DFT results

Task: estimate the r²SCAN result for CrRh (Cmmm).
Answer: mean interband ε2 from 800 to 2500 nm 55

Q: What does r2SCAN+rVV10 with HSE06 band edges give for the Pt (111)–1L BiOBr interface (remark: this method failed a lab check: a barrier's change between two contacts, against spectra)?
A: The hole barrier is 2.95 eV.

Q: What does r2SCAN with HSE06's shift give for amorphous silicon magnesium oxynitride (Mg/(Si+Mg) = 0.48, N/(N+O) = 0.41) (remark: a learned potential made the glass)?
A: The computed Tauc gap is 4.914 eV and the refractive index at 633 nm is 1.779.

Task: estimate the r2SCAN0 result for Ruddlesden-Popper Ba<sub>2</sub>ZrO<sub>4</sub>.
Answer: volume 16.7 Å³/atom
As measured, it has a volume of 17.16 Å³/atom (diffraction).

Q: What does r2SCAN+rVV10 with HSE06 band edges give for an O<sub>Cl</sub> center in In<sub>2</sub>Ta<sub>3</sub>Cl<sub>9</sub> (C2/m) (at (0, 0.27, 0), Wyckoff 4g, synthesis conditions most conducive to this defect)?
A: The formation energy with Fermi level at valence band top (charge -1) is 1.14 eV.

Task: estimate the r2SCAN+rVV10 result for BiO(NO<sub>3</sub>) (bismuthyl nitrate) (Pcca).
Answer: energy above hull 0.0 meV/atom, cohesive energy 3.94 eV/atom, density 6.50 g/cm³ and formation energy with spin-orbit coupling -0.731 eV/atom
In experiments on BiO(NO3) (phase not stated), the density is 4.93 g/cm³ (298 K).

Task: estimate the r²SCAN result for Sc<sub>3</sub>ZnAl<sub>3</sub>Si<sub>2</sub> (P-62m).
Answer: mean Bader charge (Sc) 1.46 e, mean Bader charge (Zn) -2.10 e, mean Bader charge (Al) 0.93 e and mean Bader charge (Si) -2.54 e

Task: estimate the r2SCAN + spin-orbit coupling result for CaHf<sub>15</sub>O<sub>31</sub> (P1).
Answer: r2SCAN gap with the coupling 4.04 eV